First-principles data

We ran DFT (LDA) on HfSTe [F-43m] and found that its volume is 25.9 Å³/atom.
When Li2PtH2 [Immm] is calculated with DFT-r2SCAN, the volume is 9.8 Å³/atom.
When ordered inverse spinel lithium iron(II) chloride is calculated with DFT-r2SCAN, the volume is 19.9 Å³/atom.
We ran DFT-PBEsol on CuNi [P4/mmm, No. 123] and found that its volume is 10.8 Å³/atom.
When tetragonal lead titanate (ε_biax = -2% in the (001) plane) is calculated with DFT-PBE (remark: doubtful: it relaxed to a cell whose proportions differ from the given one's by over 8%), the volume is 14.0 Å³/atom. In experiments on unstrained PbTiO3 (P4mm), the volume is 12.63 Å³/atom (diffraction).
We ran DFT-PBE on PdTe2 [P-3m1] (at 2 GPa) and found that its volume is 24.5 Å³/atom. As measured, PdTe2 (P-3m1) at ambient pressure has a volume of 23.90 Å³/atom (113 K, diffraction).
When Cd3Se [P4/mmm, No. 123] is calculated with DFT-r2SCAN, the volume is 25.1 Å³/atom.
We ran DFT-r2SCAN on D022 niobium trialuminide and found that its volume is 15.8 Å³/atom.
We ran DFT-r2SCAN on L21 Ni2ScSn and found that its volume is 15.0 Å³/atom. As measured, Ni2ScSn (Fm-3m) has a volume of 15.10 Å³/atom (diffraction).
We ran DFT-PBE on ILa4O4Sb [Cmmm, No. 65] and found that its volume is 23.0 Å³/atom.
When AlB2-type zirconium diboride [P6/mmm, No. 191] is calculated with PET-OMAD-S (machine-learned potential), the volume is 10.1 Å³/atom. In the lab, ZrB2 (P6/mmm) shows a volume of 10.18 Å³/atom (diffraction).
We ran DFT-r2SCAN on BaMg2(AsO4)2 [R-3] and found that its volume is 13.0 Å³/atom.
When cubic strontium titanate (uniaxially strained by -4.5% along [111]) is calculated with rigid-ion Morse (force field), the volume is 11.8 Å³/atom. As measured, unstrained SrTiO3 (Pm-3m) has a volume of 11.91 Å³/atom (diffraction).
When BeS2Zn [P3m1, No. 156] (uniaxially strained by -2% along [0001]) is calculated with DFT-PBEsol, the volume is 16.5 Å³/atom.
When C2HfNb [P4/mmm, No. 123] is calculated with PET-MAD-S 1.6 (machine-learned potential), the volume is 11.8 Å³/atom.
When silver (Ag) is calculated with DFT (LDA), the volume is 16.1 Å³/atom. Experimentally, it has a volume of 17.06 Å³/atom (diffraction).
When Ba3Sr [Fm-3m, No. 225] is calculated with PET-OMAD-S (machine-learned potential), the volume is 56.2 Å³/atom.
We ran DFT-PBE on gallium arsenide (GaAs) (uniaxially strained by -1% along [110]) and found that its volume is 23.6 Å³/atom. When unstrained GaAs (F-43m) is measured, the volume is 22.59 Å³/atom (diffraction).
When CaCu2Si2 [I4/mmm, No. 139] is calculated with rev-vdW-DF2, the volume is 16.1 Å³/atom. Experimentally, CaCu2Si2 (I4/mmm) has a volume of 16.32 Å³/atom (diffraction).
We ran DFT-r2SCAN on F6Sr2Zn [I4/mmm, No. 139] and found that its volume is 13.6 Å³/atom.
We ran DFT-PBEsol on TiAl2 [Cmmm] and found that its volume is 15.6 Å³/atom. As measured, it has a volume of 16.09 Å³/atom (diffraction).
We ran r2SCAN+rVV10 on Ag2BaNaTe4 [P4mm, No. 99] and found that its volume is 29.0 Å³/atom.
We ran DFT-r2SCAN on Ge3Hf3IrOs2 [Ima2, No. 46] and found that its volume is 16.3 Å³/atom.
When CsCl-type LaZn [Pm-3m] is calculated with r2SCAN+SOC, the volume is 26.5 Å³/atom. Experiment gives it a volume of 26.37 Å³/atom (diffraction).